Laboratory data

composition	value (measured) [cm3/mol]
MgGeO3 (C2/c): Change in molar volume of MgGeO3 on going from C2/c clinopyroxene to R-3 ilmenite, V(ilmenite) minus V(clinopyroxene), per mole of MgGeO3 at ambient conditions; negative means ilmenite is denser (by about 11%)	-3.61